Computed values

Formula & Symmetry & System & Method & Remark & Result & measured \\
\hline
Fr4RbBr5 & Immm & (100) surface, 10.2 Å film & HSE06 hybrid DFT & - & calculated energy band gap 4.58 eV & - \\
barium carbonate & R3m & - & r2SCAN meta-GGA & without LO-TO splitting & maximum zone-center phonon frequency (no LO-TO splitting) 1412 cm^-1 & BaCO3 (Pnma): highest zone-centre phonon 1520 cm⁻¹ (unpolarised Raman) \\
CaIn4BiSb & Cm & - & HSE12 & doubtful: it relaxed to a cell whose proportions differ from the given one's by over 8% & calculated energy band gap 0.00 eV & - \\
Li3Rh2Al4 & P-3m1 & - & r2SCAN meta-GGA & - & perceptual lightness L* 80; a* coordinate in CIELAB color space 6; b* (CIELAB color) 7; chroma in the CIE L*a*b* colour space 10 & - \\
NaCl-type lithium hydride & - & - & r2SCAN meta-GGA & - & electron effective mass 0.31 m0 & - \\
VCoRuAl & F-43m & - & r2SCAN meta-GGA & - & average partial charge on vanadium by Bader partitioning 1.12 e; average partial charge on cobalt by Bader partitioning -0.85 e; average partial charge on ruthenium by Bader partitioning -2.18 e; average partial charge on aluminum by Bader partitioning 1.92 e & - \\
RhPt2Au & R-3m & - & r2SCAN meta-GGA & - & magnetic moment per atom 0.51 μB/atom & - \\
CdLa2VO6 & R-3 & - & r2SCAN meta-GGA & without LO-TO splitting & maximum zone-center phonon frequency (no LO-TO splitting) 692 cm^-1 & - \\
RhSbS & P213 & - & HSE06 hybrid DFT & - & enthalpy of formation -0.80 eV per atom & - \\
thallium vanadium sulfide & I-43m & - & DFT (PBE) & - & atomic volume 28.3 Å³/atom & volume 26.41 Å³/atom (diffraction) \\
Ta6NbAl & Cmmm & - & r2SCAN meta-GGA & - & electronic density of states N(EF) with SO coupling 1.04 per eV per atom; cohesive energy Ec including the spin-orbit interaction 6.95 eV per atom & - \\
Rb2NaCu2F7 & I4/mmm & - & r²SCAN+U & - & zz component of the Rb electric-field-gradient tensor in its principal axis system -0.63 ×10²¹ V/m²; rubidium electric field gradient (EFG) asymmetry parameter 0.00; Rb quadrupolar coupling magnitude 2.03 MHz; highest nuclear quadrupole resonance frequency of rubidium 1.02 MHz; zz component of the Na electric-field-gradient tensor in its principal axis system 0.068 ×10²¹ V/m²; sodium electric field gradient (EFG) asymmetry parameter 0.00 & - \\
Cs3Ag2I7 & I4/mmm & - & r²SCAN+rVV10 & - & g(EF) 0.23 per eV per atom & - \\
MgMnWO6 & P42nm & - & r²SCAN+U shifted to the HSE06 gap & - & n(E ⊥ c) at 589 nm 2.53; refractive index along the c axis at 589 nm 2.63 & - \\
Sr2AuSn & P21/m & - & r2SCAN meta-GGA & - & average partial charge on strontium by Bader partitioning 1.36 e; average partial charge on gold by Bader partitioning -1.44 e; average partial charge on tin by Bader partitioning -1.27 e & - \\
BiCoO(PO4) & P21/c & - & HSE06 hybrid DFT & - & magnitude of the largest Co magnetic moment within atomic spheres 2.62 μB & - \\